Simulation summary

Compound & Symmetry & Case & experiment & Method & Calculated energy gap [eV] \\
\hline
wurtzite ZnS & P63mc & - & band gap = 3.91 eV (2H, 2 K, gap at Gamma) & LDA & 2.1 \\
U2NiC3 & P4/nmm & - & - & r2SCAN & 0.0 \\
wolframite-type NiMoO4 & P2/c & - & band gap = 1.7 eV (polycrystal, 295 K, optical reflectance edge) & r²SCAN+U & 2.5 \\
WMoS4 & Cm & two-dimensional (2D) nanosheet, 1 layer & WMoS4 (alloy, P63/mmc): optical gap = 1.87 eV (1 layer, reflectance contrast at room temperature) & HSE06@PBE & 2.4 \\
InAl2N3 & P3m1 & +1.5% biaxial strain in the (0001) plane & - & r²SCAN+rVV10 & 1.6 \\
Zn2HfSnO6 & R3 & -1.5% uniaxial strain along [0001] & - & LDA & 2.5 \\
CuCoF6 & R-3 & - & - & HSE06 & 2.7 \\
Ba4PtGa2 & R-3m & - & - & r2SCAN & 0.0 \\